Simulation summary

CaY2O4 (calcium yttrium oxide) (space group Pnma) | PBE0, of the electrons alone, at long wavelengths | refractive index anisotropy (Δn): 0.045 | index of refraction: 1.920
Zr6AlN (zirconium aluminum nitride) (space group R-3) | DFT (r2SCAN) | atomic volume: 20.0 A^3/atom
Fe-Rh-Zn compound FeRh6Zn5 (space group Immm) | DFT (r2SCAN) | Fe 3d PDOS per atom integrated over occupied states: 6.4 | iron 3d band centre (filled states only, Fermi level at zero): -3.78 eV | Rh 4d PDOS per atom integrated over occupied states: 8.7 | rhodium 4d band centre (filled states only, Fermi level at zero): -2.15 eV | Zn 3d PDOS per atom integrated over occupied states: 10 | zinc 3d band centre (filled states only, Fermi level at zero): -6.79 eV
Pt-Cu-Sn-Pb compound Pt6Cu8SnPb (space group P-1), biaxially strained by -1% in the (001) plane | hybrid DFT (HSE06) | density of electronic states g(E) within roughly 0.4 eV on either side of the Fermi level: 0.232 states/eV per atom
neodymium nitride (space group Fm-3m), conduction electrons | hybrid DFT (HSE06) | Seebeck coefficient S at T = 300 K and doping concentration 1e+18 cm⁻³: -406 μV/K | Seebeck coefficient S at T = 300 K and doping concentration 1e+19 cm⁻³: -215 μV/K | Seebeck coefficient S at T = 300 K and doping concentration 1e+20 cm⁻³: -72 μV/K
wurtzite cadmium oxide, [11-20] axis strained uniaxially by -2% | DFT (LDA) | atomic volume: 15.4 A^3/atom; vs lab value: unstrained CdO (Fm-3m): volume = 12.94 Å³/atom (diffraction)
CuTaS3 (space group P21/m) | r²SCAN+rVV10 | Ta NQCC (absolute value): 878 MHz | highest-frequency Ta NQR line: 185 MHz
KBaLaBr6 (potassium barium lanthanum bromide) (space group P-31c) | r²SCAN+rVV10 | shortest La–Br distance: 2.94 Å | shortest Ba–Br distance: 3.21 Å | shortest K–Br distance: 3.22 Å